Computed values

DFT-PBEsol predicts that NbO (Pm-3m) has a lowest Γ-point phonon frequency excluding acoustic modes (imaginary reported as negative) of 163.0 1/cm, an average linear CTE at 300 K of 4.958 ppm/°C, a macroscopic Grüneisen parameter at 300 K of 1.449, an isobaric heat capacity at 300 K of 40.44 J/(mol K) and a S(298.15 K) of 39.62 J/(mol K). When it is measured, the linear thermal expansion coefficient is 4.8 10⁻⁶/K (295 to 1123 K, quoted in a table), the heat capacity is 9.86 cal/(mol K) (298 K) and the standard entropy is 48.1 J/(mol K) (298 K).
PET-OMAD-S (machine-learned potential) predicts that 4H diamond (C) (P6₃/mmc) has a lowest Γ-point phonon frequency excluding acoustic modes (imaginary reported as negative) of 377.7 1/cm, an average linear CTE at 300 K of 1.170 ppm/°C, an α_⊥c(300 K) of 1.143 ppm/°C, a linear thermal expansivity along c at 300 K of 1.224 ppm/°C, a macroscopic Grüneisen parameter at 300 K of 0.771 and an isobaric heat capacity at 300 K of 6.584 J/(mol K). In the lab, C (Fd-3m) shows a linear thermal expansion coefficient of 1 10⁻⁶/K (293 K, selected literature value). In the lab, C (diamond, Fd-3m) shows a Grüneisen parameter of 1.1 (298 K, from expansion) and a heat capacity of 6.03 J/(mol K) (298 K). In the lab, C (graphite, P63/mmc) shows a linear thermal expansion coefficient of 1 10⁻⁶/K (single crystal, in the basal plane, average coefficient) and a linear thermal expansion coefficient of 25.9 10⁻⁶/K (along c, 293 K, highly oriented pyrolytic graphite).
DFT-PBEsol predicts that intermetallic LaAgPb₂ (P4/nmm) has a lowest Γ-point phonon frequency excluding acoustic modes (imaginary reported as negative) of 31.89 1/cm, an average linear CTE at 300 K of 19.11 ppm/°C, a macroscopic Grüneisen parameter at 300 K of 2.165, an isobaric heat capacity at 300 K of 103.72 J/(mol K) and a S(298.15 K) of 211.20 J/(mol K).
PET-OMAD-S (machine-learned potential) gives D022 Al₃Nb (I4/mmm) a lowest Γ-point phonon frequency excluding acoustic modes (imaginary reported as negative) of 176.9 1/cm, an average linear CTE at 300 K of 15.24 ppm/°C, an α_⊥c(300 K) of 13.31 ppm/°C, a linear thermal expansivity along c at 300 K of 19.09 ppm/°C, a macroscopic Grüneisen parameter at 300 K of 2.231 and an isobaric heat capacity at 300 K of 91.12 J/(mol K).
DFT-PBEsol gives the niobium phosphide NbP (I4₁md) (under 6 GPa) a lowest Γ-point phonon frequency excluding acoustic modes (imaginary reported as negative) of 193.8 1/cm, an average linear CTE at 300 K of 4.522 ppm/°C, a macroscopic Grüneisen parameter at 300 K of 1.331, an isobaric heat capacity at 300 K of 42.14 J/(mol K) and a S(298.15 K) of 40.12 J/(mol K).
DFT-PBEsol predicts that LiPd (P-6m2) has a lowest Γ-point phonon frequency excluding acoustic modes (imaginary reported as negative) of 191.7 1/cm, an average linear CTE at 300 K of 14.72 ppm/°C, an α_⊥c(300 K) of 12.28 ppm/°C, a linear thermal expansivity along c at 300 K of 19.60 ppm/°C, a macroscopic Grüneisen parameter at 300 K of 1.455 and an isobaric heat capacity at 300 K of 45.10 J/(mol K).
PET-OMAD-S (machine-learned potential) gives CaMg2Sb2 (P-3m1) a lowest Γ-point phonon frequency excluding acoustic modes (imaginary reported as negative) of 77.16 1/cm, an average linear CTE at 300 K of 16.16 ppm/°C, an α_⊥c(300 K) of 10.72 ppm/°C, a linear thermal expansivity along c at 300 K of 27.03 ppm/°C, a macroscopic Grüneisen parameter at 300 K of 1.356 and an isobaric heat capacity at 300 K of 120.70 J/(mol K).
DFT-PBEsol gives ZrSiS (P4/nmm) a lowest Γ-point phonon frequency excluding acoustic modes (imaginary reported as negative) of 133.8 1/cm, an average linear CTE at 300 K of 7.769 ppm/°C, an α_⊥c(300 K) of 7.188 ppm/°C, a linear thermal expansivity along c at 300 K of 8.931 ppm/°C, a macroscopic Grüneisen parameter at 300 K of 1.505 and an isobaric heat capacity at 300 K of 65.85 J/(mol K).